Formula & Space group & Case & lab value & Method & Remark & Result \\
\hline
TlCdI3 & Cc & - & - & r2SCAN & - & density 5.49 g/cm³; energy above competing phases 51 meV/atom; cohesive energy 2.08 eV/atom \\
tetragonal Cu2 Se1 & P4_32_12, tetragonal & - & Cu2 Se1 (monoclinic): density 6.84 g/cm³; Cu2 Se1 (α, Fm-3m): band gap 1.25 eV & HSE06 & - & theoretical least direct gap 1.28 eV; density 6.71 g/cm³; energy above competing phases -10 meV/atom \\
rhombohedral Co3 Th1 & R-3m, rhombohedral & - & - & r2SCAN & - & volume 15 Å³/atom \\
fluorite-type LuH2 & - & 8 GPa & LuH2 (Fm-3m) at ambient pressure: volume 10.62 Å³/atom (diffraction) & MACE-MPA-0 (machine-learned potential) & - & volume 10 Å³/atom \\
rhombohedral B1 Bi1 O3 & R-3c, rhombohedral & - & - & r2SCAN & - & density 6.82 g/cm³; energy above competing phases 17 meV/atom; cohesive energy 5.37 eV/atom \\
macedonite (PbTiO3) & - & biaxially strained by -0.8% in the (001) plane & - & PBE+U & doubtful: it relaxed to a cell whose proportions differ from the given one's by over 8% & energy relative to the unstrained cell 1.326 meV/atom; mean in-plane stress, positive in tension -1.794 GPa \\
monoclinic Al1 Ga2 In1 O6 & Cm, monoclinic & - & - & MACE-MPA-0 (machine-learned potential) & - & bulk modulus 141 GPa \\
TiSiC2 & P-4m2 & - & - & r2SCAN & - & hole mass (harmonic mean over directions) 1.225 m_e \\